hybrid DFT (HSE06) predicts that Al2AsP [P-6m2] (1 + 1 superlattice) has a computed Eg of 0.0 eV. DFT (r2SCAN) gives Na₄SnSi₂Se₆ [C2] an electron effective mass along a direction 3° from [100] of 0.44 m_e, a me* along b of 0.53 m_e and a me* (3° from c*) of 1.8 m_e. DFT (r2SCAN) predicts that TiNi2Pt [Cmcm] (remark: metallic, and in good metals electrons carry most of the heat) has a carrier thermal conductivity at room temperature according to the Wiedemann–Franz law of 29 W/mK, a B/G of 2.41, a vl of 5.47 km s⁻¹, a shear-wave speed cs of 2.82 km s⁻¹, an average sound velocity of 3.16 km s⁻¹, a Debye temperature θD of 404 K and a κ_min of 1.1 W/mK. r2SCAN+D4 gives Y₂NF₂ [P3̄m1] a crystallographic density Dx of 5.49 g cm⁻³, an E_compound − E_competing phases of 97 meV/atom and a total density of states (TDOS) at EF of 0.24 per eV per atom. DFT (r2SCAN) predicts that TiReSi [P6̄2m] has a V/N of 14 Å³/atom. DFT (r2SCAN) predicts that SnTaO₃ [C2] (at 300 K) has a cubic-to-harmonic force ratio in percent at classical thermal displacements of 15, a percentage contribution of four-phonon processes to the scattering of heat-carrying phonons of 13 and a Wigner coherence term as a percentage of total κL of 7. DFT (r2SCAN) predicts that Cr₅Se₈ [P3̄m1] has an average QTAIM atomic volume of Cr of 10.5 Å3 and an average QTAIM atomic volume of Se of 26.4 Å3. DFT (r2SCAN) gives Sc₄RhCu₂Ag [R3̄m] an imaginary part of the dielectric constant due to interband transitions at 3 eV of 7.7 and an imaginary part of the dielectric constant due to interband transitions at 5 eV of 8.9. r2SCAN+rVV10 predicts that La₂S₃ [P2₁/m] has a me* along b of 0.55 m_e, a me* (3° from c*) of 0.93 m_e and an electron effective mass along a direction 3° from [100] of 1.8 m_e. DFT (r2SCAN) predicts that Tm₂SiO₅ [P2₁/c] has a me* (13° from c*) of 0.47 m_e, an electron effective mass along a direction 13° from [100] of 0.55 m_e and a me* along b of 0.58 m_e. r2SCAN+rVV10 gives Sc₂At₃ [C2/m] (remark: One compound that might be among its lowest competing phases, Sc12At25 (structure by analogy, space group P-1, with 74 atoms in its primitive cell), went uncalculated, so the energy above the hull may be too low) a convex hull distance ΔE_hull of 0.0 meV/atom. DFT (r2SCAN) gives K_i at the SiO₂/Si(001) interface (rough interface model) (1.69×10¹⁴ per cm²) (remark: a nearly equal site gives another shift; a lone dopant may differ; an idealized interface; this method failed its lab check) a segregation energy from bulk Si of -4.77 eV. DFT-PBEsol predicts that ScSbO4 [Cmmm] (+1.6% uniaxial strain along [010], other dimensions held) has a strain energy of 2.510 meV/atom and an axial stress under uniaxial loading (tensile positive) of 4.548 GPa. DFT (r2SCAN) gives K₅OsO₆ [C2/m] an electron effective mass along a direction 6° from [100] of 3.7 m_e, a me* (6° from c*) of 12 m_e and a me* along b of 24 m_e. hybrid DFT (HSE06) gives LaPt₃B [P4mm] an E_form of -1.0 eV per atom. r2SCAN+D3(BJ) gives In₃GaSe₃S [R3m] (at 1 GPa) a unit cell dimension a of 3.889 Å, a length of lattice vector c of 48.70 Å, a crystallographic density Dx of 5.334 g cm⁻³, a mean distance to the closest neighbouring atom of 2.558 Å, a shortest bond length from Ga to its first coordination sphere of 2.497 Å and a maximum first-shell bond length around gallium of 2.600 Å. vdW-DF2 gives HfRh [Pm-3m] a unit cell dimension a of 3.339 Å. Measurements on it find a = 3.227 Å (CsCl type, X-ray diffraction). r2SCAN, at 300 K with vibrations gives LiNb₃O₈ [P2₁/c] an equilibrium volume at room temperature (r2SCAN + phonons) of 11.63 Å³/atom. Experiment gives LiNb3O8 (P21/c) a volume of 11.40 Å³/atom (diffraction). r2SCAN+rVV10 with HSE06 band edges predicts that a cubic Ag(100) contact to cubic ZnTe(100) (remark: this method failed a lab check: a barrier's change between two metals on one substrate) has an electron Schottky barrier of 1.28 eV and a hole Schottky barrier of 0.76 eV. DFT (r2SCAN) gives Ti₃PdAu [I4mm] an unscreened plasma frequency of 2.86 eV, a square root of the mean-square Fermi velocity of 3.12 ×10⁵ m/s, a ρλ of 19.8 ×10⁻¹⁶ Ω m², a ħω_p,min of 1.95 eV, a maximum plasma frequency of 3.22 eV and a resistivity scaling figure of merit ρλ for the best axis of 15.9 ×10⁻¹⁶ Ω m². DFT (r2SCAN) gives Ca₃YRhO₆ [R3̄c] (at 600 K) a lattice thermal conductivity of 2.1 W/mK, a phonon thermal conductivity of the isotopically pure crystal of 2.1 W/mK, a κ_lat (grain size 100 nm) of 1.9 W/mK, a lattice thermal diffusivity (D_lat) of 0.67 mm²/s, an isochoric heat capacity per unit volume of 3.09 MJ/(m³ K) and a heat-capacity-weighted anharmonic linewidth-to-frequency ratio in percent of 6.4. DFT (r2SCAN) predicts that a (110) slab of Rb₂SnO₃ [Cmcm] has a surface energy γ of 0.4 J/m^2. r2SCAN with HSE06 band edges predicts that Co_{Hf} in SrHfO₃ [Pnma] has a ZPL energy for electron capture by the 0 charge state of 4.05 eV, a structural relaxation energy after a defect of charge 0 captures an electron of 0.71 eV, an avg. phonon energy (e⁻ capture at q = 0) of 71 meV, a lower bound to the Huang-Rhys S factor for electron capture at a centre in charge state 0 of 9.9, a classical nonradiative multiphonon (NMP) barrier for electron capture in charge state 0 of 3.94 eV and a PL band maximum ħω_max for radiative capture of a CBM electron in charge state 0 of 3.34 eV. r2SCAN+rVV10 gives K₂Cu₂PdCl₆ [C2/m] a closest Cu–Cl contact distance of 2.19 Å, a closest Pd–Cl contact distance of 2.32 Å and a closest K–Cl contact distance of 3.09 Å. DFT (r2SCAN) gives Mg₂IrGe₂ [C2/m] (remark: metallic, and in good metals electrons carry most of the heat) a B/G of 2.66, a vl of 4.40 km s⁻¹, a shear-wave speed cs of 2.20 km s⁻¹, an average sound velocity of 2.47 km s⁻¹, a Debye temperature θD of 281 K and a κ_min of 0.72 W/mK. r2SCAN+U gives K3Np2O5F2 [Cmcm] an average QTAIM atomic volume of K of 19.8 Å3, an average QTAIM atomic volume of Np of 15.8 Å3, an average QTAIM atomic volume of O of 15.8 Å3 and an average QTAIM atomic volume of F of 18.7 Å3. HSE06 + spin-orbit coupling gives electrons in La2MgO4 [Cmce] a largest ratio of power factor to scattering time at room temperature of 4.6 ×10¹⁰ W/(m K² s), a largest ratio of power factor to scattering time at 600 K of 12 ×10¹⁰ W/(m K² s) and a largest ratio of power factor to scattering time at 900 K of 22 ×10¹⁰ W/(m K² s). r2SCANh predicts that BaAuO2 [C2/m] has a V/N of 18 Å³/atom. DFT (r2SCAN) gives Ba2Pt6GeSb [R-3m] an unscreened plasma energy of the conduction electrons of 3.39 eV, a minimum principal-axis bare plasma energy ħω_p,min of 2.13 eV, an energy of the lowest plasmon mode of 10.62 eV, a solar absorptance of an opaque sample of 48 %, a fraction of daylight transmitted by a 10-nm-thick film of 30 % and a bandwidth of hyperbolic dispersion of 0.00 eV. DFT (r2SCAN) gives MnFeGe [P3̄m1] a bulk modulus of 96 GPa. DFT (r2SCAN) gives Y3Mg2VS8 [R-3m] a net magnetization of 0.0 μB per atom. DFT-PBEsol gives KNbO3 [Amm2] (+1.12% shear strain between [001] and [100]) a lowest zone-centre optic mode frequency (negative when imaginary) of 111.6 cm^-1, a mean electronic dielectric constant ε∞ of 5.512 and a direction-averaged n(0) of 2.348. As measured, unstrained KNbO3 (Amm2) has an electronic permittivity of 4.69 and a refractive index of 2.3.